First-principles data

orthorhombic GaLiSSe [I2_12_12_1], biaxially strained by -2% in the (010) plane
functional: HSE06
remark: without LO-TO splitting
ω_max(Γ): 371 cm⁻¹

Cd2GeSiN4 [I-4], on the lattice of Zn2GeSiN4
functional: r2SCAN+D3(BJ)-ATM
remark: without LO-TO splitting
ω_max(Γ): 1021 cm⁻¹

monoclinic NaICl2 [C2/c]
functional: r2SCAN
remark: without LO-TO splitting
ω_max(Γ): 263 cm⁻¹

tetragonal lanthanum gold zinc boride LaAu2Zn2B [P4/mmm]
functional: MACE-MPA-0 (machine-learned potential)
remark: without LO-TO splitting
ω_max(Γ): 380 cm⁻¹

tetragonal silver copper aluminum telluride AgCu2AlTe4 [I-42m]
functional: PBEsol
remark: without LO-TO splitting
ω_max(Γ): 304 cm⁻¹

tetragonal copper nitroprusside (CuFeC5N6O), (001) plane strained biaxially by +2.4%, remaining dimensions unchanged
functional: r2SCAN
remark: without LO-TO splitting
ω_max(Γ): 2245 cm⁻¹

monoclinic ordered Bi2Te0.5S2.5 [C2/m]
functional: r2SCAN+rVV10
remark: without LO-TO splitting
ω_max(Γ): 284 cm⁻¹

tetragonal MnFePt4Ga2 intermetallic [P4/mmm]
functional: LDA
remark: without LO-TO splitting
ω_max(Γ): 257 cm⁻¹

tetragonal hafnium palladium gallium antimonide Hf2Pd2GaSb [I-42d]
functional: r2SCAN
remark: without LO-TO splitting
ω_max(Γ): 211 cm⁻¹

triclinic GaPSe3S [P1]
functional: r2SCAN+rVV10
remark: without LO-TO splitting
ω_max(Γ): 509 cm⁻¹

Sr2DyNbO6 [P21/c]
functional: r2SCAN
remark: without LO-TO splitting
ω_max(Γ): 784 cm⁻¹

trigonal bismuth scandium vanadium oxide BiScV2O8 [P-3m1]
functional: r2SCAN
remark: has imaginary modes; without LO-TO splitting
ω_max(Γ): 984 cm⁻¹

tetragonal BaLaO2Br [I4mm]
functional: SevenNet-l3i5+D3(BJ) (machine-learned potential)
remark: without LO-TO splitting
ω_max(Γ): 416 cm⁻¹

rhombohedral AgGeP [R3m], lattice fixed to that of AgSiP
functional: PBEsol
remark: without LO-TO splitting
ω_max(Γ): 464 cm⁻¹

orthorhombic barium manganese hafnium selenide Ba2MnHfSe5 [Cmc2_1]
functional: r2SCAN+rVV10
remark: without LO-TO splitting
ω_max(Γ): 269 cm⁻¹

rhombohedral aluminum gallium tin iodide AlGaSnI6 [R3]
functional: LDA
remark: without LO-TO splitting
ω_max(Γ): 384 cm⁻¹

orthorhombic rubidium copper chloride Rb3Cu2Cl7 [Ccce]
functional: r2SCAN+rVV10
remark: without LO-TO splitting
ω_max(Γ): 316 cm⁻¹

monoclinic ordered WSe0.5STe0.5 [Cm], -0.5% [001] uniaxial strain
functional: r2SCAN+rVV10
remark: without LO-TO splitting
ω_max(Γ): 418 cm⁻¹

monoclinic copper selenate [C2/c]
functional: r2SCAN
remark: without LO-TO splitting
ω_max(Γ): 887 cm⁻¹

monoclinic MgCuP4O12 [C2/c]
functional: r2SCAN
remark: without LO-TO splitting
ω_max(Γ): 1330 cm⁻¹

orthorhombic yttrium iron carbide Y2FeC4 [Ibam]
functional: r2SCAN
remark: without LO-TO splitting
ω_max(Γ): 1328 cm⁻¹

orthorhombic tungsten titanium molybdenum selenide W2TiMoSe8 [Pmm2], strained +2.25% in shear between [010] and [100]
functional: GFN1-xTB (tight binding)
remark: doubtful: it relaxed to a cell whose proportions differ from the given one's by over 8%; without LO-TO splitting
ω_max(Γ): 301 cm⁻¹

monoclinic zinc tungstate, -1% [010] uniaxial strain
functional: HSE06
remark: without LO-TO splitting
ω_max(Γ): 929 cm⁻¹
expt.: unstrained ZnWO4 (P2/c): highest zone-centre phonon = 906.9 cm⁻¹ (Raman scattering)

monoclinic ordered Al1.5Ga0.5S2Te [Cm]
functional: PBEsol
remark: without LO-TO splitting
ω_max(Γ): 475 cm⁻¹